Computed values

Formula  Space group  Case  Theory  Remark  Result  expt.
Sc3C2  R-3m  under 5 GPa  SCAN+rVV10  -  electronic density of states near the Fermi level (within about 0.2 eV) 0.332 states/eV per atom  -
MnNiCu2  I4/mmm  -  r2SCAN meta-GGA  -  electronic density of states near the Fermi level (within about 0.2 eV) 0.370 states/eV per atom; average band velocity magnitude at EF 6.049 10⁵ m/s; spin polarisation of the electronic states near the Fermi level -18.80 %; maximum spin magnetic moment on a single atom 3.764 μ_B  -
TlPd5As  P4/mmm  -  HSEsol  -  electronic density of states near the Fermi level (within about 0.2 eV) 0.125 states/eV per atom  -
In2Bi2Te5  P-3m1  -  r2SCAN+D4  -  electronic density of states near the Fermi level (within about 0.2 eV) 0.335 states/eV per atom  -
La6Al2O  Fm-3m  -  r2SCAN meta-GGA  -  electronic density of states near the Fermi level (within about 0.2 eV) 0.846 states/eV per atom  -
MoRuRhPt  Pmmm  -  DFT (PBEsol)  -  electronic density of states near the Fermi level (within about 0.2 eV) 0.946 states/eV per atom; average band velocity magnitude at EF 3.997 10⁵ m/s; VRH shear modulus G 176.3 GPa; Hill Young's modulus EH 445.7 GPa; polarization-averaged intraband plasma energy 6.028 eV; directionally averaged resistivity–mean free path product 6.798 10⁻¹⁶ Ω m²  -
TiVC(110) slab  I-42d  film 4.8 angstroms in thickness  v2-sregTM  doubtful: the cells may be in different spin or electronic states, so their differences needn't come from the stated change  electronic density of states near the Fermi level (within about 0.2 eV) 1.026 states/eV per atom  -
NbMoB2  Amm2  -  HSE06 hybrid DFT  -  electronic density of states near the Fermi level (within about 0.2 eV) 0.308 states/eV per atom; average band velocity magnitude at EF 6.981 10⁵ m/s  -
HfTiRu2  Fm-3m  -1.2% biaxial strain parallel to (001)  DFT-LDA  -  electronic density of states near the Fermi level (within about 0.2 eV) 0.232 states/eV per atom; average band velocity magnitude at EF 4.409 10⁵ m/s  -
Zr3IrAu2Zn3  P-62m  -  DFT (PBEsol)  -  electronic density of states near the Fermi level (within about 0.2 eV) 0.655 states/eV per atom; VRH shear modulus G 53.96 GPa; Hill Young's modulus EH 144.2 GPa; single-crystal elastic constant C11 253.2 GPa; single-crystal elastic constant C12 112.3 GPa; single-crystal elastic constant C13 124.3 GPa  -
YTaGe  P4/nmm  using the YZrGe cell parameters  vdW-DF3-opt2  -  electronic density of states near the Fermi level (within about 0.2 eV) 0.981 states/eV per atom  -
CoNi  Pnma  -  HSE06 hybrid DFT  doubtful: the cell isn't fully relaxed  electronic density of states near the Fermi level (within about 0.2 eV) 0.423 states/eV per atom; spin polarisation of the electronic states near the Fermi level -46.30 %; maximum spin magnetic moment on a single atom 2.147 μ_B  CoNi (alloy, Fm-3m): ordered moment 1.8 μB (for Co, neutron diffuse scattering)
Pt3Au  P4/mmm  -  r2SCAN+rVV10  -  electronic density of states near the Fermi level (within about 0.2 eV) 1.410 states/eV per atom; average band velocity magnitude at EF 3.379 10⁵ m/s  -
Sb2CrS6  C2/m  ultrathin sheet, 1-layer-thick film  BEEF-vdW  -  electronic density of states near the Fermi level (within about 0.2 eV) 0.382 states/eV per atom; spin polarisation of the electronic states near the Fermi level -33.28 %; maximum spin magnetic moment on a single atom 2.638 μ_B  -
Sc2HfN3  Immm  -  AM05  -  electronic density of states near the Fermi level (within about 0.2 eV) 0.178 states/eV per atom  -
SrPd2ZnAl  I-4m2  -  rSCAN  -  electronic density of states near the Fermi level (within about 0.2 eV) 0.410 states/eV per atom  -
β-LiAl  Fd-3m  +1.5% biaxial strain in the (110) plane  HSE12  doubtful: the k-mesh, or the interpolation on it, may be too coarse  electronic density of states near the Fermi level (within about 0.2 eV) 0.106 states/eV per atom  -
Sr3NiAg(010) slab  C2/m  film 8.2 angstroms in thickness  WC  doubtful: the cells may differ in a second way, such as a distortion that only some of them made, so their differences needn't come from the stated change  electronic density of states near the Fermi level (within about 0.2 eV) 0.626 states/eV per atom  -
Rh8Au  I4/mmm  -  DFT (PBEsol)  -  electronic density of states near the Fermi level (within about 0.2 eV) 1.583 states/eV per atom  -
SrLaIr  Cmcm  using the SrLaCo cell parameters  r2SCAN meta-GGA  -  electronic density of states near the Fermi level (within about 0.2 eV) 0.726 states/eV per atom  -
AgScInAl  Pmmm  -  HSE06 hybrid DFT  -  electronic density of states near the Fermi level (within about 0.2 eV) 0.401 states/eV per atom; average band velocity magnitude at EF 8.323 10⁵ m/s  -
TiNbMoZn  P4mm  -2% uniaxial deformation along [001]  DFT (PBEsol)  -  electronic density of states near the Fermi level (within about 0.2 eV) 0.803 states/eV per atom; average band velocity magnitude at EF 2.953 10⁵ m/s; E_strain 3.237 meV per atom; uniaxial stress (tension positive) -3.588 GPa  -
Cu2HfP2  P-3m1  -  DFT (PBEsol)  -  electronic density of states near the Fermi level (within about 0.2 eV) 0.131 states/eV per atom  -
Hf2InAlC  P4/mmm  -  HSE06 hybrid DFT  -  electronic density of states near the Fermi level (within about 0.2 eV) 0.502 states/eV per atom  -